First-principles data

Compound	Space group	System	lab value	Functional	Volume [Å³/atom]
rock-salt MgSe	Fm$\bar{3}$m, cubic	-	-	vdW-DF3-opt1	20.1
Bi$_{0.25}$Gd$_{1.75}$Sn$_2$O$_7$	Fd$\bar{3}$m, cubic	configurationally random alloy	-	r2SCAN meta-GGA	13.2
FPuS	P4/nmm, tetragonal	-	-	r2SCAN meta-GGA	17.6
BaF$_6$Zr	R$\bar{3}$, rhombohedral	-	BaF6Zr (Cmme): volume = 15.02 Å³/atom (293 K, diffraction)	r2SCAN meta-GGA	14.9
CsI$_2$Rb$_2$	P$\bar{3}$m1, trigonal	-	-	rev-vdW-DF2	61.2
C$_4$FeSc$_3$	Immm, orthorhombic	-	volume = 11.16 Å³/atom (293 K, diffraction)	r2SCAN+rVV10	11.1
FLaPbS$_2$	P4/nmm, tetragonal	-	-	DFT (PBEsol)	23.4
Sr2AuZn	P21/m	-	-	r2SCAN meta-GGA	30.3
Al$_3$Ni	P$\bar{1}$, triclinic	-	-	MEAM (force field)	14.1
Bi$_2$Li$_3$S$_6$Sm	C2/m, monoclinic	-	-	r2SCAN meta-GGA	21.6
Ag$_2$DyO$_4$Tb	P$\bar{3}$m1, trigonal	-	-	r2SCAN meta-GGA	16.6
Al$_2$OY$_6$	Fm$\bar{3}$m, cubic	-	-	r2SCAN meta-GGA	24.3
Au$_2$GeSTe$_2$	Cmc2$_1$, orthorhombic	-	-	HSE06+D3	25.7
AuZr$_3$	P4/mmm, tetragonal	-	AuZr3 (Pm-3n): volume = 20.64 Å³/atom (diffraction)	r2SCAN meta-GGA	21.6
DyAgPb	P63mc	-	-	r2SCAN meta-GGA	24.6
Ag$_4$Cu$_3$Lu$_7$S$_{14}$	P3, trigonal	-	-	r2SCAN meta-GGA	21.2
C$_{38}$H$_{22}$	P2$_1$/c, monoclinic	under 1 GPa	C38H22 (P21/c) at ambient pressure: volume = 10.64 Å³/atom (173 K, diffraction)	PET-MAD-S 1.6+D3(BJ) (machine-learned potential)	9.6
Ga$_2$HfMgO$_6$	R3, rhombohedral	-2.4% uniaxial deformation along [11$\bar{2}$0]	-	r2SCAN meta-GGA	10.4
BaAuSn3	I4mm	-	volume = 27.75 Å³/atom (293 K, diffraction)	HSE06 hybrid DFT	28.5
Rb2KAlF6	P-3m1	-	-	SevenNet-l3i5 (machine-learned potential)	22.5
Bi$_3$PtTe	P2$_1$/m, monoclinic	-	-	r2SCAN+rVV10	29.1
Cd$_2$PbS$_2$Se$_2$	Fmm2, orthorhombic	-	-	LAK	30.3
CrB-type BNi	-	-4.5% uniaxial deformation along [010]	unstrained BNi (Cmcm): volume = 8.02 Å³/atom (diffraction)	DFT (PBEsol)	7.7
CuNi6O8	Fm-3m	-	-	r2SCAN meta-GGA	9.4
RuSe$_2$	P2$_1$/m, monoclinic	-	RuSe2 (Pa-3): volume = 17.42 Å³/atom (diffraction)	r2SCAN+rVV10	20.1
perovskite CoF$_3$K	Pm$\bar{3}$m, cubic	-	volume = 13.49 Å³/atom (diffraction)	PBEsol, at 300 K with vibrations, on the crystal relaxed again in that	13.4
La4ZnAl2	R-3m	-	-	r2SCAN+SOC	30.5
HgN$_3$	P2$_1$/c, monoclinic	-	-	rev-vdW-DF2	16.5
PtSi$_2$Zr	R$\bar{3}$m, rhombohedral	-	-	SG4	16.0
Nb3CAs	Cmcm	-	-	r2SCAN meta-GGA	14.8
HfIr$_9$Ta$_2$	P4/mmm, tetragonal	-	-	r2SCAN meta-GGA	15.0
Sr2Pt3Cu	R-3m	-	-	r2SCAN meta-GGA	19.5